Computed values

SevenNet-0+D3(BJ) (machine-learned potential) run on Sb2Se2Te (R3m), sheet, 3 layers finished: energy of cleavage = 0.42 J m-2
DFT-LDA run on hcp Hf, pressure: 1.5 GPa finished: lowest Γ-point phonon frequency excluding acoustic modes (imaginary reported as negative) = 74.32 cm⁻¹
r2SCAN+rVV10 run on orthorhombic Cs2OsO4F2 (Imm2, orthorhombic) finished: cell volume per atom = 20.0 Å³/atom
DFT (PBEsol) run on ScInN2 (P3m1), +1.2% biaxial strain in the (0001) plane finished: bulk modulus B = 128 GPa
PBEsol run on Al2O3: α-Al2O3 with 1 C, 1 Mg and 2 H added, and 2 Al removed, in charge state +2, structure f421e7 finished: relative energy (starting structure = 0) = -0.36 eV
r2SCAN meta-GGA run on rhombohedral Li2VO3 (lithium vanadium oxide) (R-3c, rhombohedral) finished: site magnetic moment (max.) = 0.85 μB, magnetization = 0.24 T, magnitude of the spin polarization at the Fermi level = 100 %, E(lowest non-FM order) − E(FM) = 12.8 meV per magnetic atom
DFT (PBEsol) run on Ca2PI (R-3m) (remark: without LO-TO splitting) finished: ω_max(Γ) = 255 cm⁻¹
r2SCAN meta-GGA run on hexagonal CeNiAs (cerium nickel arsenide) (P6_3/mmc, hexagonal) finished: site magnetic moment (max.) = 0.98 μB, magnetization = 0.20 T, magnitude of the spin polarization at the Fermi level = 86 %, E(lowest non-FM order) − E(FM) = 4 meV per magnetic atom
r2SCAN meta-GGA run on ScBe2B2C (I4/mmm) finished: calculated density = 2.84 g/cm^3, cohesion energy = 5.56 eV atom⁻¹, DOS at E_F = 0.296 per eV per atom
r2SCAN meta-GGA run on monoclinic CuMnTeO6 (C2, monoclinic) finished: site magnetic moment (max.) = 2.43 μB, magnetization = 0.24 T
r2SCAN meta-GGA run on Cu2Sb-type MnAlGe (P4/nmm) finished: shear modulus of elasticity = 72 GPa, modulus of elasticity in tension = 177 GPa
r2SCAN+rVV10 run on rhombohedral LiGeBr3 (R3c, rhombohedral) finished: cell volume per atom = 27.6 Å³/atom
PET-MAD-S 1.6 (machine-learned potential) run on cubic Nb-W-Mo compound NbWMo2 (Fm-3m, cubic) finished: lowest Γ-point phonon frequency excluding acoustic modes (imaginary reported as negative) = 163.6 cm⁻¹
r2SCAN+U run on Li2Cr3VO8 (R-3m) finished: calculated density = 4.15 g/cm^3, signed distance to the hull of all other phases (positive above) = 48 meV atom⁻¹
DFT (PBEsol) run on hcp Sc finished: cell volume per atom = 23.6 Å³/atom [experiment: volume = 25.00 Å³/atom (diffraction)]
DFT (PBEsol) run on tetragonal Cu-Ru compound CuRu3 (P4/mmm, tetragonal) finished: lowest Γ-point phonon frequency excluding acoustic modes (imaginary reported as negative) = 144.7 cm⁻¹, phonon-limited basal-plane resistivity at 300 K = 14.81 micro-ohm cm, phonon-limited electrical resistivity ρ_c at 300 K = 30.62 micro-ohm cm, electron-phonon coupling strength λ = 0.735, electronic mean free path at T = 300 K = 3.093 nm
r2SCAN+U run on Na2BeVF6 (Fm-3m) (remark: the magnetic order is undecided) finished: total magnetic moment per atom = 0.30 Bohr magnetons per atom
DFT (PBEsol) run on trigonal Ag-Ga compound Ag2Ga3 (P-3m1, trigonal) finished: lowest Γ-point phonon frequency excluding acoustic modes (imaginary reported as negative) = 54.55 cm⁻¹
DFT (PBEsol) run on Li3Sb (Fm-3m), +1.6% biaxial strain in the (001) plane, other dimensions held finished: calculated lowest direct bandgap = 2.224 eV [experiment: Li3Sb (Fm-3m): smallest direct gap = 3.1 eV (film, optical)]
MS2 run on L10 AuCu (P4/mmm) (remark: doubtful: it includes the strain energy of another functional's geometry) finished: formation energy = -0.07 eV atom⁻¹ [experiment: formation enthalpy = -18 kJ/mol (at 320 K, by liquid tin solution calorimetry)]
HSE06 hybrid DFT run on trigonal TiTc2O6 (titanium technetium oxide) (P-31m, trigonal) finished: site magnetic moment (max.) = 1.55 μB, magnetization = 0.00 T
PBE+rVV10L run on brucite MgH2O2 (P-3m1), +1% uniaxial strain along [11-20], other dimensions held finished: total energy per atom referenced to zero strain = 0.202 meV atom⁻¹, uniaxial stress (+ tensile, − compressive) = 1.579 GPa
DFT (PBEsol) run on orthorhombic LaScO3, (100) slab, 8.6-Å-thick slab finished: surface energy = 1.16 J m-2
DFT (PBEsol) run on LiAg2Ge (Fm-3m) finished: calculated density = 7.844 g/cm^3, average distance from each atom to its closest neighbor = 2.728 angstrom, unit-cell edge length a = 6.300 angstrom, average distance from the Ag site to its 8 nearest neighbors = 2.728 angstrom [experiment: a = 6.326 Å (diffraction)]